DFT results

In the lab, HgTe (F-43m) shows a shear modulus of 14.7 GPa, a Young's modulus of 39.4 GPa (290 K, Hill average from single-crystal stiffnesses), a C11 of 54.8 GPa (zincblende, 290 K) and a C12 of 38.1 GPa (zincblende, 290 K).
Task: estimate the r2SCAN result for HgTe (F-43m).
Answer: shear modulus (isotropic average) 13.9 GPa, isotropic Young's modulus 37.4 GPa, single-crystal elastic constant C11 50.5 GPa, single-crystal elastic constant C12 35.0 GPa, single-crystal elastic constant C13 35.0 GPa and single-crystal elastic constant C33 50.5 GPa

Task: estimate the DD-RSH-CAM result for MgLa2HfO6 (R-3).
Answer: theoretical min. direct gap 7.490 eV